Simulation summary

FeB-type TiSi, -0.5% biaxial strain parallel to (001); r2SCAN+D3(BJ); volume 14 Å3/atom
cubic Sr3CaH6F2 [F-43m]; HSEsol; volume 15 Å3/atom
monoclinic Co3(P2O7)2 [P2_1/c]; r2SCAN+U; volume 12 Å3/atom
orthorhombic Sr3Rh3Si2 [Pnma]; r²SCAN; volume 22 Å3/atom
monoclinic AlH2Br [C2/m]; r2SCAN+D3(BJ); volume 20 Å3/atom
Ba3SrPb2S8 [C2]; PET-OMat-S (machine-learned potential); volume 31 Å3/atom
triclinic Mn7V5O16 [P-1]; r2SCAN+U; volume 11 Å3/atom
tetragonal Zr3Ru2Pt [P4/mmm]; r²SCAN; volume 18 Å3/atom
rhombohedral W4Rh [R-3m]; MACE-MPA-0 (machine-learned potential); volume 15 Å3/atom
Cd4SSe2Te [Cm]; r²SCAN; volume 29 Å3/atom
monoclinic Li4ZnF7 [Cm]; r²SCAN; volume 10 Å3/atom
La3Ta0.7Sb0.3O7 [Cmcm], chemically disordered alloy; r²SCAN; volume 15 Å3/atom
orthorhombic FeNiRh [Imm2]; r²SCAN; volume 12 Å3/atom
monoclinic Ca3La3AlGa2Si3 [C2]; PBEsol; volume 25 Å3/atom
tetragonal Sc2HfN3 [I4/mmm]; PBEsol; volume 11 Å3/atom
orthorhombic Fe4O5 [Cmcm]; r2SCAN+U; volume 10 Å3/atom [measured: volume 9.94 Å³/atom (diffraction)]